r2SCAN gives orthorhombic V3SiN (space group Cmcm) a bulk modulus B of 237 GPa.

PBEsol gives tetragonal LiCuInGaTe4 (space group I-4) a bulk modulus B of 39 GPa.

r2SCAN gives tetragonal yttrium niobium silicide (YNb2Si2) (space group I4/mmm) a bulk modulus B of 138 GPa.

HSE06 predicts that Sc6Al2NO (space group Fm-3m) has a bulk modulus B of 113 GPa.

r2SCAN gives Ca8TeS7 (space group Fm-3m) a bulk modulus B of 57 GPa.

HSE06 gives orthorhombic TaTe3Se (space group Ama2) a bulk modulus B of 43 GPa.

r2SCAN predicts that orthorhombic intermetallic YIr2Al10 (space group Cmcm) has a bulk modulus B of 131 GPa.

r2SCAN+rVV10 predicts that monoclinic C7H4O2SZn (space group C2/c) has a bulk modulus B of 11 GPa.

r2SCAN gives Rb2SnO2 (space group P212121) a bulk modulus B of 20 GPa.

r2SCAN gives monoclinic intermetallic Mo2Pd3Pt4 (space group C2/m) a bulk modulus B of 261 GPa.

r2SCAN predicts that Hf3Au4 (space group I4/mmm) has a bulk modulus B of 161 GPa.

r2SCAN gives orthorhombic Cu2SnSe2S (space group Cmc2_1) a bulk modulus B of 65 GPa.

r2SCAN gives tetragonal intermetallic NbNi2Zn (space group P4/mmm) a bulk modulus B of 187 GPa.

r2SCAN predicts that orthorhombic zirconium tungsten boride (ZrW2B4) (space group Immm) has a bulk modulus B of 309 GPa.

MACE-MPA-0 (machine-learned potential) gives monoclinic magnesium cadmium zinc sulfide (Mg2CdZnS4) (space group Cm) a bulk modulus B of 57 GPa.

PET-OMat-S (machine-learned potential) predicts that Hf2NbSn (space group Cmcm) has a bulk modulus B of 123 GPa.

r2SCAN gives cubic intermetallic RhIn2 (space group Fm-3m) a bulk modulus B of 107 GPa.

r2SCAN gives ScMgPd6 (space group P4/mmm) a bulk modulus B of 150 GPa.

r2SCAN predicts that orthorhombic scandium silver sulfide (Sc3AgS) (space group Pnma) has a bulk modulus B of 81 GPa.

r2SCAN predicts that tetragonal niobium telluride (NbTe4) (space group P4/mcc) has a bulk modulus B of 38 GPa.

r2SCAN predicts that Ti2Ge (space group I4/mcm) has a bulk modulus B of 139 GPa.

r2SCAN predicts that rhombohedral zirconium gallium carbide (Zr2GaC) (space group R3m) has a bulk modulus B of 133 GPa.

r2SCAN+U gives orthorhombic iron oxide (Fe4O5) (space group Cmcm) a bulk modulus B of 189 GPa. Measurements on it find a bulk modulus of 201 GPa (high-pressure Fe4O5, powder, 300 K, synchrotron XRD in diamond-anvil cell).

r2SCAN gives Ti10Sb6P (space group P-31m) a bulk modulus B of 126 GPa.

PBEsol gives ZrPd2Mg (space group P63/mmc) a bulk modulus B of 132 GPa.

LDA gives rhombohedral zirconium telluride (ZrTe2) (space group R-3m) a bulk modulus B of 33 GPa.

r2SCAN predicts that orthorhombic lithium calcium fluoride (Li5CaF7) (space group Cmcm) has a bulk modulus B of 73 GPa.

SevenNet-l3i5 (machine-learned potential) gives NbMoCo10 (space group R-3) a bulk modulus B of 201 GPa.

revPBE+D3 predicts that α-NbO2 (space group I4_1/a) has a bulk modulus B of 220 GPa. As measured, it has a bulk modulus of 236 GPa (distorted rutile (alpha), single crystal, ultrasonic measurements).

rVV10 predicts that monoclinic CuCN2 (space group P2_1/c) has a bulk modulus B of 88 GPa.